Calculated properties

1. In2Ba3O5F2 (space group I4/mmm): r2SCAN mean atoms-in-molecules (AIM) basin volume for Ba 24.5 Å³, mean atoms-in-molecules (AIM) basin volume for In 11.4 Å³, mean atoms-in-molecules (AIM) basin volume for O 14.1 Å³, mean atoms-in-molecules (AIM) basin volume for F 16.8 Å³
2. ScSe2Br2 (space group P-1): r2SCAN+rVV10 in-plane electron effective mass 4.8 m_0, conduction-band density-of-states effective mass 5.3 m_0, effective DOS N_c (T = 300 K) 3e+20 per cm³, spacing of the two lowest CBs 1.07 eV, hole mass 4.9 m_0, effective hole mass in the layer plane 7.1 m_0
3. Al2Fe3Si4 (space group Cmcm), (112) surface plane, no spin: r2SCAN E_surf 2.02 J m⁻²
4. SnRh6Mn (space group P4/mmm), 119Sn Mössbauer spectrum: r2SCAN Sn isomer shift relative to CaSnO3 or SnO2 1.30 mm/s, tin quadrupole splitting Δ -0.04 mm/s, Sn-site V_zz 0.38 ×10²¹ V/m², η of the EFG at Sn 0.95
5. Al2Nb3N (space group P4132): r2SCAN Fermi-level density of states 0.33 per eV per atom
6. Ru3Nb2Zr (space group Cmmm): r2SCAN atomic volume 16.3 Å3/atom
7. Au2BaF12 (space group P-4m2), negative charge carriers (e⁻): r2SCAN+SOC (S²σ/τ)_max at T = 300 K 14 ×10¹⁰ W/(m K² s), (S²σ/τ)_max at T = 600 K 21 ×10¹⁰ W/(m K² s), (S²σ/τ)_max at T = 900 K 22 ×10¹⁰ W/(m K² s)
8. Ru(10-11) on a Ba2OTe(001) substrate: r2SCAN+rVV10 with HSE06 band edges (remark: this method failed a lab check: a barrier's change between two metals on one substrate) n-type SBH 0.113 eV, p-type SBH 2.30 eV
9. Tl3CmS3 (space group P21/m): r2SCAN+rVV10 net magnetic moment 0.00 μB per formula unit
10. HfAgCsS3 (space group P21/m), elements: metals: HSE06 E_form of the lowest-energy stoichiometric antisite pair 1.32 eV
11. BeCd3S4 (space group I-42m): r2SCAN lattice thermal conductivity along the a axis at 300 K from the Boltzmann transport equation with r2SCAN 6.72 W/mK, b-axis lattice thermal conductivity at 300 K from the Boltzmann transport equation with r2SCAN 6.72 W/mK, c-axis phonon thermal conductivity κ_ph at T = 300 K (Boltzmann transport equation, r²SCAN meta-GGA) 5.89 W/mK, κ-weighted median phonon MFP (r2SCAN, BTE, 300 K) 149.3 nm, Tr(κ_L)/3 of the isotopically pure material at 300 K (BTE, r2SCAN functional) 6.64 W/mK, four-phonon scattering fraction for heat-carrying modes at 300 K from the Boltzmann transport equation with r2SCAN 14.6 %
12. Ir (space group R-3m): HSE06 softest optical mode frequency at q = 0 (negative if unstable) 104.3 1/cm
13. FeCuYBaO5 (space group P4mm), at 300 K: r2SCAN+U wavenumber below which modes carry 50% of the heat in a polycrystal with 100 nm grains 103 1/cm, wavenumber below which modes carry 90% of the heat in a polycrystal with 100 nm grains 358 1/cm
14. Mo4SeTe7 (space group P3m1), -3.6% biaxial strain in the (0001) plane, other dimensions held: rev-vdW-DF2 (remark: doubtful: two programs disagree under rev-vdW-DF2) average electron effective mass 0.44 m_0
15. perovskite CoSrO3: r2SCAN magnetization M 0.60 μB/atom; vs expt.: saturation moment per atom = 0.5 μB (cubic perovskite)
16. Y2Ru5InSi2 (space group P4/mbm): r2SCAN mean Bader charge on yttrium atoms 1.69 e, mean Bader charge on ruthenium atoms -0.97 e, mean Bader charge on indium atoms 0.30 e, mean Bader charge on silicon atoms 0.57 e